Computed values

r2SCAN+rVV10 predicts that Ga3Mn5SnTi [Pm] has a largest site-resolved magnetic moment of 3.58 Bohr magnetons, a J_s of 1.18 T, an absolute spin polarisation at the Fermi level of 24 % and an energetic preference for ferromagnetism over the lowest-lying alternative ordering of 4 meV per magnetic atom.
r2SCAN predicts that Lu4Mn [P-3m1] (remark: the magnetic order is undecided) has a largest site-resolved magnetic moment of 4.09 Bohr magnetons, a J_s of 0.00 T, an absolute spin polarisation at the Fermi level of 0.0 % and an energetic preference for ferromagnetism over the lowest-lying alternative ordering of -0.4 meV per magnetic atom.
r2SCAN gives BaFe2SeTe2 [Amm2] a largest site-resolved magnetic moment of 3.20 Bohr magnetons, a J_s of 0.00 T and an energetic preference for ferromagnetism over the lowest-lying alternative ordering of -163.4 meV per magnetic atom.
PBE predicts that Cu4GdIn [F-43m] has a largest site-resolved magnetic moment of 6.95 Bohr magnetons, a J_s of 0.00 T, an absolute spin polarisation at the Fermi level of 0.0 % and an energetic preference for ferromagnetism over the lowest-lying alternative ordering of -2 meV per magnetic atom. Measurements on it find an ordered moment of 6.9 μB (for Gd, 2 K, hot-neutron powder diffraction).
r2SCAN gives AgCsF5 [P4/mmm] a largest site-resolved magnetic moment of 0.12 Bohr magnetons, a J_s of 0.00 T and an energetic preference for ferromagnetism over the lowest-lying alternative ordering of -3 meV per magnetic atom.
r2SCAN+U gives Li2MnBr6 [P-31m] a largest site-resolved magnetic moment of 3.99 Bohr magnetons, a J_s of 0.16 T, an absolute spin polarisation at the Fermi level of 95 % and an energetic preference for ferromagnetism over the lowest-lying alternative ordering of 12 meV per magnetic atom.
r2SCAN predicts that Fe2Mn2NiZn [P4/nmm] has a largest site-resolved magnetic moment of 3.60 Bohr magnetons, a J_s of 0.00 T, an absolute spin polarisation at the Fermi level of 0.0 % and an energetic preference for ferromagnetism over the lowest-lying alternative ordering of -111.7 meV per magnetic atom.
r2SCAN+rVV10 predicts that EuSO4 (europium(II) sulfate) [I41/a] has a largest site-resolved magnetic moment of 6.80 Bohr magnetons, a J_s of 1.09 T and an energetic preference for ferromagnetism over the lowest-lying alternative ordering of 1 meV per magnetic atom.
r2SCAN predicts that CmAu [Pnma] has a largest site-resolved magnetic moment of 6.92 Bohr magnetons, a J_s of 0.00 T, an absolute spin polarisation at the Fermi level of 0.0 % and an energetic preference for ferromagnetism over the lowest-lying alternative ordering of -35 meV per magnetic atom.
r2SCAN predicts that antiperovskite Fe3MnN has a largest site-resolved magnetic moment of 3.74 Bohr magnetons, a J_s of 2.41 T, an absolute spin polarisation at the Fermi level of 69 % and an energetic preference for ferromagnetism over the lowest-lying alternative ordering of 49 meV per magnetic atom.
r2SCAN+rVV10 gives F6LiNiRu [P312] a largest site-resolved magnetic moment of 1.69 Bohr magnetons, a J_s of 0.37 T and an energetic preference for ferromagnetism over the lowest-lying alternative ordering of 1 meV per magnetic atom.
PBE predicts that Mn2GeO4 (manganese orthogermanate) [Fd-3m] has a largest site-resolved magnetic moment of 4.02 Bohr magnetons, a J_s of 0.00 T and an energetic preference for ferromagnetism over the lowest-lying alternative ordering of -124.7 meV per magnetic atom.